Simulation summary

[DFT-r2SCAN] orthorhombic PdNbSi (Pnma), +1.2% biaxial strain parallel to (010): a-axis lattice constant = 6.542 Å, b lattice parameter = 3.696 Å, length of lattice vector c = 7.542 Å, density = 8.283 g/cm³, average nearest-neighbour interatomic distance = 2.516 Å, smallest first-neighbour distance of palladium = 2.425 Å; vs measured: PdNbSi (Pnma): a = 6.43, b = 3.767, c = 7.444 Å (Guinier powder X-ray diffraction, on the paper's own axes)
[DFT-r2SCAN] hexagonal InZnLa (P6₃mc), Ag substituting for Zn, 1-in-8 replacement: a-axis lattice constant = 4.780 Å, length of lattice vector c = 7.884 Å, avg. dopant–NN distance (10 neighbors) = 3.229 Å, per-atom volume change ΔV/V0 = 0.818 %
[DFT-HSE06] trigonal Sc₂LiNaS₄ (P3m1), under 8 GPa pressure: a-axis lattice constant = 3.589 Å, length of lattice vector c = 24.70 Å, density = 2.990 g/cm³, average nearest-neighbour interatomic distance = 2.550 Å, smallest first-neighbour distance of scandium = 2.522 Å, longest Sc bond length in the first coordination shell = 2.535 Å
[DFT-PBEsol] tetragonal PtF₄ (I4₁md): a-axis lattice constant = 6.656 Å, length of lattice vector c = 5.848 Å, density = 6.950 g/cm³, average nearest-neighbour interatomic distance = 1.908 Å, smallest first-neighbour distance of fluorine = 1.869 Å, longest F bond length in the first coordination shell = 2.038 Å; vs measured: PtF4 (Fdd2): density = 7.08 g/cm³
[DFT-r2SCAN] hexagonal Zn₂CoLa₆ (P-62m), Ga substituting for Zn, 1-in-6 replacement: a-axis lattice constant = 8.780 Å, length of lattice vector c = 3.821 Å, avg. dopant–NN distance (11 neighbors) = 3.402 Å, per-atom volume change ΔV/V0 = 0.026 %
[BLYP] RuO2 (Pa-3): a-axis lattice constant = 4.937 Å; vs measured: a = 4.859 Å (time-of-flight neutron powder diffraction)
[DFT-r2SCAN] orthorhombic B₃AlP₃As (Amm2), under 1.5 GPa pressure: a-axis lattice constant = 3.377 Å, b lattice parameter = 6.902 Å, length of lattice vector c = 9.776 Å, density = 3.312 g/cm³, average nearest-neighbour interatomic distance = 2.062 Å
[DFT-PBEsol] trigonal In₃Pd₂ (P-3m1): a-axis lattice constant = 4.522 Å, length of lattice vector c = 5.531 Å; vs measured: a = 4.52, c = 5.49 Å (D5_13)
[DFT-r2SCAN] tetragonal Sn₂Ag (I4/mmm), Ga substituting for Sn, 1-in-18 replacement: a-axis lattice constant = 3.159 Å, length of lattice vector c = 14.14 Å, avg. dopant–NN distance (12 neighbors) = 3.265 Å, per-atom volume change ΔV/V0 = -1.560 %
[DFT-r2SCAN] monoclinic BiBaO₃ (C2/m), W substituting for Bi (site 2 of 2), 1-in-6 replacement: a-axis lattice constant = 10.60 Å, b lattice parameter = 6.153 Å, length of lattice vector c = 6.220 Å, avg. dopant–NN distance (6 neighbors) = 1.936 Å, per-atom volume change ΔV/V0 = -0.259 %
[DFT-PBEsol] orthorhombic Au₃V (Pmmn), Nb substituting for vanadium, 1-in-8 replacement: a-axis lattice constant = 4.658 Å, b lattice parameter = 5.841 Å, length of lattice vector c = 4.818 Å, avg. dopant–NN distance (12 neighbors) = 2.855 Å, per-atom volume change ΔV/V0 = 0.536 %
[DFT-r2SCAN] In8N3As5 (I-4m2), Ge substituting for As (site 1 of 2), 1 in 10: a-axis lattice constant = 8.021 Å, length of lattice vector c = 11.46 Å, avg. dopant–NN distance (4 neighbors) = 2.616 Å, per-atom volume change ΔV/V0 = 0.039 %